Calculated properties

Crystal	Space group	Case	Method	Remark	Result	measured
Ru2ZrSn	P4/mmm	-	r2SCAN	-	DOS at EF with SOC 0.09 per eV per atom	-
chalcopyrite CdSiAs2	I-42d	-	r2SCAN	-	calculated width of the largest electronic gap close to EF 1.082 eV; calculated energy gap between occupied and unoccupied states 1.082 eV	band gap = 1.6 eV
C13H7Cl3O2	P-1	-	r2SCAN+rVV10	-	NN C–H separation 1.08 Å; NN C–O separation 1.21 Å; minimum C–C interatomic distance 1.38 Å; NN C–Cl separation 1.73 Å	-
CuAgAu6	P4/mmm	-	r2SCAN	-	DOS at EF with SOC 0.28 per eV per atom	-
silver lanthanum molybdate	I-4	-	r2SCAN	-	phonon free energy at 50 K 64 meV/atom; phonon free energy at 100 K 61 meV/atom; phonon free energy at 200 K 48 meV/atom; phonon free energy at 298 K 27 meV/atom; phonon free energy at 600 K -75 meV/atom; phonon free energy at 1000 K -264 meV/atom	-
Ta2Au	Fmmm	-	r2SCAN	-	E_form -0.12 eV atom⁻¹	-
HfTeSe4	P2/m	-	r2SCAN+rVV10	-	electron effective mass perpendicular to the ab plane 0.16 m₀; electron effective mass along the b axis 0.21 m₀; electron effective mass along [100] 0.57 m₀	-
LiHfRhGe	F-43m	-	r2SCAN	-	cell parameter a 6.181 Å; crystallographic density Dx 10.15 g/cm^3; mean nearest-neighbor separation 2.676 Å	-
osmium dioxide	Pa-3	-	r2SCAN	-	volume-normalized absorption cross section of a small nanosphere in water (400–700 nm) 44 μm²/μm³; volume-normalized absorption cross section of a small nanosphere in water (700–1350 nm) 3.7 μm²/μm³	-
HfGeTe4	Cmc2_1	-	r2SCAN+rVV10 and r2SCAN	signs depend on the cell's orientation	piezoelectric stress coefficient e15 0.12 C/m2; piezoelectric stress coefficient e24 0.27 C/m2; piezoelectric stress coefficient e31 -0.09 C/m2; piezoelectric stress coefficient e32 0.25 C/m2; piezoelectric stress coefficient e33 0.23 C/m2	-
HfZr2N4	Cmcm	-	r2SCAN with spin–orbit coupling	The undoped crystal's own electrons and holes change the coefficient by 10 μV/K or more up to 10¹⁸ per cm³ at 300 K, up to 10¹⁹ at 600 K and up to 10²⁰ at 900 K, and the second set's often at heavier doping and lower temperature too. Those values, of which some even have their sign reversed, hang on the gap, and on giving electrons and holes the same relaxation time. r2SCAN usually makes a gap too narrow. HSE06 gives these bands a gap of 0.71 eV	intrinsic Seebeck coefficient along the a axis at 300 K -475 μV/K; intrinsic Seebeck coefficient along the a axis at 600 K -308 μV/K; intrinsic Seebeck coefficient along the a axis at 900 K -240 μV/K; intrinsic Seebeck coefficient along the b axis at 300 K -373 μV/K; intrinsic Seebeck coefficient along the b axis at 600 K -203 μV/K; intrinsic Seebeck coefficient along the b axis at 900 K -143 μV/K	-
NbFe5	F-43m	-	r2SCAN	-	intraband plasma frequency 3.73 eV; Fermi-surface rms average of vF 3.40 ×10⁵ m/s; ρ·λ 12.6 ×10⁻¹⁶ Ω m²; spin polarization P of the electric current 6 %	-
Bi2IrO7	Pc	-	r2SCAN+rVV10	-	crystallographic density Dx 8.88 g/cm^3; energy relative to competing phases 58 meV/atom; cohesion energy 4.23 eV atom⁻¹; DOS at EF 0.11 per eV per atom	-
Ti2Mn3Sb2	R3m	-	r2SCAN	-	Fermi-level DOS projected onto Ti 3d orbitals (per eV per Ti atom) 0.54; Fermi-level DOS projected onto Mn 3d orbitals (per eV per Mn atom) 0.68; Fermi-level DOS projected onto Sb 5s orbitals (per eV per Sb atom) 0.011; Fermi-level DOS projected onto Sb 5p orbitals (per eV per Sb atom) 0.13	-
knorringite (Mg3Cr2Si3O12)	-	-	r2SCAN+U and HSE06	-	highest infrared-active longitudinal optical mode frequency 1030 cm^-1	-
La2PdPt4Sn3	P-4m2	-	r2SCAN	-	unscreened Drude plasma frequency ħω_p 4.20 eV; minimum unscreened ħω_p over polarizations 2.59 eV; energy of the lowest-lying plasmon 12.27 eV; plasmonic quality factor −ε1/ε2 at 633 nm 0.10; solar absorptance αs (opaque) 43 %; visible transmittance T_vis at a film thickness of 10 nm 33 %	-
C30H20OS	P-1	-	HSE06+D3(BJ)	-	calculated VBM–CBM gap 1.84 eV	-
CdB5O7F3	Cmc2_1	-	r2SCAN	-	calculated direct gap Eg^dir 5.33 eV	-
melt-quenched amorphous Al0.41Ca0.27Ge0.21Si0.11Ox	-	-	r2SCAN+rVV10	a learned potential made the glass	dens. 3.300 g/cm^3; modulus of elasticity in tension 92.675 GPa; ⟨CN_cation⟩ 4.851; average bond length 1.999 Å; energy of formation from the elements -2.909 eV atom⁻¹	-
Mg2CoBr6	P-31m	-	r2SCAN+U+rVV10	-	electric field gradient (EFG) Vzz at magnesium nuclei 0.143 ×10²¹ V/m²; electric field gradient asymmetry η at the magnesium nucleus 0.00; Mg NQCC (absolute value) 0.686 MHz; highest-frequency Mg NQR line 0.206 MHz; electric field gradient (EFG) Vzz at cobalt nuclei 8.21 ×10²¹ V/m²; electric field gradient asymmetry η at the cobalt nucleus 0.00	-
Rb3K3MgI8	R-3m	-	r2SCAN+rVV10	-	ΔE_hull 31 meV/atom; cohesion energy 2.83 eV atom⁻¹; crystallographic density Dx 3.33 g/cm^3; heat of formation with spin-orbit effects included -1.565 eV atom⁻¹	-
NdFe4P12	Im-3	-	r2SCAN	-	electric field gradient (EFG) Vzz at neodymium nuclei 0.00 ×10²¹ V/m²; electric field gradient (EFG) Vzz at iron nuclei 2.89 ×10²¹ V/m²; electric field gradient asymmetry η at the iron nucleus 0.00; electric field gradient (EFG) Vzz at phosphorus nuclei -5.47 ×10²¹ V/m²; electric field gradient asymmetry η at the phosphorus nucleus 0.70	-
HfP2O6F2	P-3m1	-	r2SCAN+rVV10 and r2SCAN	-	Fröhlich coupling constant α for electrons 3.54; stabilisation energy of the electron polaron 264 meV; effective mass of the electron polaron 2.9 m₀; Fröhlich polaron coupling constant for holes 5.50; ⟨ħω_LO⟩ 71 meV	-
Rb2UI4F2	C2/m	-	HSE06	-	calculated VBM–CBM gap 3.32 eV	-
LiBiSiO4	Pnma	-	HSE06	-	E_form -2.14 eV atom⁻¹	-
DyFe2Si2	I4/mmm	-	r2SCAN	-	Curie point with 4f moments omitted 976 K; magnetic ordering temperature in the mean-field approximation with 4f moments omitted 1610 K; paramagnetic Curie temperature θp with 4f moments omitted 1610 K; magnon bandwidth W 721 meV	-
CsKCo2Br8	P-1	-	HSE06	-	calculated VBM–CBM gap 2.15 eV	-
BaZn2V2O8	R-3	-	r2SCAN	-	electric field gradient (EFG) Vzz at barium nuclei 1.91 ×10²¹ V/m²; electric field gradient asymmetry η at the barium nucleus 0.00; Ba NQCC (absolute value) 10.9 MHz; highest-frequency Ba NQR line 5.44 MHz; electric field gradient (EFG) Vzz at zinc nuclei -0.38 ×10²¹ V/m²; electric field gradient asymmetry η at the zinc nucleus 0.00	-
VRu2Ga	Pm-3m	-	TPSS	doubtful: it includes the strain energy of another functional's geometry	ΔE relative to the Fm-3m configuration 42.57 meV/atom	-
Rh3Ni3Ru2Al8	P4/mmm	under biaxial strain of +1% in the (001) plane	HSE06	-	atomic volume 12.8 Å^3/atom	-
KMnCl2F	P4/mmm	-	r2SCAN+U	has imaginary modes; without LO-TO splitting	highest Γ-point phonon frequency 449 cm^-1	-
orthorhombic terbium chromite	-	temp. 600 K	r2SCAN+U	-	cubic-to-harmonic force ratio in percent at classical thermal displacements 19; percentage contribution of four-phonon processes to the scattering of heat-carrying phonons 12; wave-like tunneling share of κL in percent 11	-